CoAl3 in P-3m1, (11-20) surface, 8.4 Å film by PBEsol+DMFT => Sommerfeld parameter γ 16.616 mJ/(mol K²)
ZrMn2B2 in I4/mmm by PBEsol+DMFT => Sommerfeld parameter γ 36.725 mJ/(mol K²)
Ba2Pd4InBi3 in P-4m2 by r²SCAN+rVV10 => energy above hull (E_hull) 47 meV atom⁻¹, energy of cohesion 3.95 eV/atom, Fermi-level density of states 0.56 per eV per atom, unrenormalised electronic heat capacity coefficient 13.3 mJ/(mol K²), density 9.39 g/cc, DFT+SOC formation energy -0.670 eV/atom
Cs2Li2SiO4 in P-1 by r²SCAN => S_vib(50 K) 31.5 J/(mol K), S_vib(100 K) 76.5 J/(mol K), S_vib(200 K) 152.1 J/(mol K), S_vib(298 K) 213.3 J/(mol K), S_vib(600 K) 346.5 J/(mol K), S_vib(1000 K) 454.5 J/(mol K)
Pt2Ni (001) surface in I4/mmm, 5.5 Å thick by PBEsol+DMFT => Sommerfeld parameter γ 22.416 mJ/(mol K²)
Pa5CN4 in Immm by r²SCAN => energy above hull (E_hull) 3 meV atom⁻¹, energy of cohesion 7.42 eV/atom, Fermi-level density of states 0.57 per eV per atom, unrenormalised electronic heat capacity coefficient 13.5 mJ/(mol K²), density 13.21 g/cc, DFT+SOC formation energy -1.585 eV/atom
Y2Cu2O5 in Pna2_1 by r²SCAN => constant-volume heat capacity at 50 K 27.9 J/(mol K), constant-volume heat capacity at 100 K 77.4 J/(mol K), constant-volume heat capacity at 200 K 147.6 J/(mol K), constant-volume heat capacity at 298 K 181.8 J/(mol K), constant-volume heat capacity at 600 K 212.4 J/(mol K), constant-volume heat capacity at 1000 K 219.6 J/(mol K); vs experimental value: heat capacity 184.3 J/(mol K) (powder, 298.15 K, adiabatic calorimetry)
Co2Ni2In2BiSb in Pm by PBEsol+DMFT => Sommerfeld parameter γ 15.568 mJ/(mol K²)
Sc2CSb in R-3m by r²SCAN => energy above hull (E_hull) 18 meV atom⁻¹, energy of cohesion 5.41 eV/atom, Fermi-level density of states 0.27 per eV per atom, unrenormalised electronic heat capacity coefficient 2.52 mJ/(mol K²), density 5.14 g/cc, DFT+SOC formation energy -0.859 eV/atom
Ag3SiO4 in R3c by r²SCAN, harmonic, at constant volume => molar heat capacity at constant volume at 298 K (harmonic, r²SCAN) 158.4 J/(mol K)
TbIrSi in Pnma by r²SCAN (remark: 4f levels left out) => energy above hull (E_hull) 0.0 meV atom⁻¹, Fermi-level density of states 0.36 per eV per atom, unrenormalised electronic heat capacity coefficient 2.55 mJ/(mol K²), density 11.69 g/cc, DFT+SOC formation energy -1.141 eV/atom
Sc2SbSe in P4/mmm by PET-OMAD-S (machine-learned potential) => standard entropy at 298.15 K 136.24 J/(mol K)
NbRh4Al5 in P4/mmm by PBEsol+DMFT => Sommerfeld parameter γ 7.46 mJ/(mol K²)
Ta6Nb5Sb in Immm by r²SCAN => energy above hull (E_hull) 103 meV atom⁻¹, energy of cohesion 6.90 eV/atom, Fermi-level density of states 1.09 per eV per atom, unrenormalised electronic heat capacity coefficient 31.0 mJ/(mol K²), density 12.68 g/cc, DFT+SOC formation energy -0.032 eV/atom
RhPt in P4/nmm, (110) surface, 7.7 Å film by PBEsol+DMFT => Sommerfeld parameter γ 9.938 mJ/(mol K²)
AcNiGa2 in Cmmm by r²SCAN => energy above hull (E_hull) 14 meV atom⁻¹, energy of cohesion 4.06 eV/atom, Fermi-level density of states 0.68 per eV per atom, unrenormalised electronic heat capacity coefficient 6.44 mJ/(mol K²), density 8.36 g/cc, DFT+SOC formation energy -0.601 eV/atom